1. trigonal K₃Fe₂Cl₉ (space group P3̄m1, No. 164): r2SCAN+U+rVV10 V/N 24.5 Å³ per atom
2. triclinic FeIn₂Se₃S (space group P1̄, No. 2): r2SCAN+rVV10 V/N 24.2 Å³ per atom
3. orthorhombic Y₃Ni₄Zn₄ (space group Immm, No. 71): r²SCAN V/N 16.8 Å³ per atom
4. cubic V₆ZnSb (space group Pm3̄, No. 200): r2SCAN+SOC V/N 14.1 Å³ per atom
5. tetragonal Li₂Sc₂PdPtAl₂ (space group P4̄m2, No. 115): r²SCAN V/N 15.9 Å³ per atom
6. monoclinic Pd₄Pt₂Zn (space group C2/m, No. 12): r²SCAN V/N 14.8 Å³ per atom
7. cubic perovskite BaZrO₃: r²SCAN V/N 14.9 Å³ per atom [measured: volume 14.73 Å³/atom (diffraction)]
8. monoclinic LiCe₂AlV₄O₁₆ (space group C2/m, No. 12): HSE06 V/N 13.7 Å³ per atom
9. trigonal CsY₂Si₂Te₂ (space group P3̄m1, No. 164): r²SCAN V/N 29.6 Å³ per atom
10. monoclinic Ag₂NaInBr₄ (space group P2/m, No. 10): r²SCAN V/N 27.7 Å³ per atom
11. Rb3K2CuAs2 (space group R-3m): HISS V/N 33.1 Å³ per atom
12. Rb2GeS3 (space group C2/m): r²SCAN V/N 31.1 Å³ per atom [measured: volume 30.40 Å³/atom (296 K, diffraction)]
13. monoclinic ZrNbSe₄ (space group P2/m, No. 10): vdW-DF V/N 26.1 Å³ per atom
14. K5CoSeO2 (space group P4/mmm): MS-PBEl V/N 29.0 Å³ per atom
15. In4GaPAs4 (space group Imm2), -2.4% uniaxial strain along [010]: r²SCAN V/N 26.4 Å³ per atom
16. orthorhombic Ta₂NbWMo₂ (space group Cmmm, No. 65): HSE12s V/N 16.5 Å³ per atom
17. tetragonal ordered Hf₀.₅Zr₀.₅Ru (space group P4/mmm, No. 123): r²SCAN V/N 17.1 Å³ per atom
18. monoclinic V₇Mo₂ (space group C2/m, No. 12), biaxially strained by +1.5% in the (100) plane: PBEsol V/N 13.7 Å³ per atom
19. tetragonal Ag₂MgO₄ (space group I4₁/a, No. 88): r²SCAN V/N 11.4 Å³ per atom
20. NiRh3Zr8 (space group P422): HSE06 V/N 19.4 Å³ per atom
21. hexagonal Fe₅Ge₃B (space group P6₃/mcm, No. 193): r²SCAN V/N 11.4 Å³ per atom
22. tetragonal Ti₂Ni₉Pt (space group P4/mmm, No. 123): r²SCAN V/N 11.5 Å³ per atom
23. NiCoPd3Al (space group P-6m2): PET-OMat-S (machine-learned potential) V/N 13.8 Å³ per atom
24. monoclinic NbW₂Mo₈ (space group C2/m, No. 12), biaxially strained by +2.4% in the (001) plane: r²SCAN V/N 16.3 Å³ per atom